Simulation summary

crystal, symmetry, method, remark, E_form [eV atom⁻¹], lab value
Cs₂RhBr₅, "I4mm, #107", r2SCAN+rVV10, -, -1.2, -
SrCaSbBr, "R3m, #160", rev-vdW-DF2, -, -1.5, -
Sn3Ge2SiN8, R3m, SevenNet-0 (machine-learned potential), -, 0.0, -
Lu2ZrO5, C2/c, r2SCAN, -, -3.8, -
CuMg2As2O8, P-1, r2SCAN, -, -1.9, -
3R-CuGaO₂, -, HSEsol, -, -1.5, -
Sr₂GdUO₆, "Fm3̄m, #225", r2SCAN+U, -, -3.4, -
K2PbZnCl6, R-3, r2SCAN+rVV10, -, -1.8, -
tetragonal BaTiO₃, -, r2SCAN, -, -3.4, "formation enthalpy -3.441 eV/atom (298 K, Barin's thermochemical tables)"
Hf₄N₃, "R3m, #160", r2SCAN, -, -1.7, -
TlHHfF₆, "P1, #1", WC, doubtful: it includes the strain energy of another functional's geometry, -2.8, -
Mg₃SnTe₄, "I4̄2m, #121", r2SCAN, -, -0.8, -
CuAlTeS, "Cc, #9", r2SCAN, -, -0.7, -
Sr₅CaAg₂, "Immm, #71", r2SCAN, -, -0.1, -
Sc8AgGa2, C2/m, r2SCAN, -, -0.3, -
InAlTe₃, "C2/m, #12", HSE06+D3(BJ), -, -0.3, -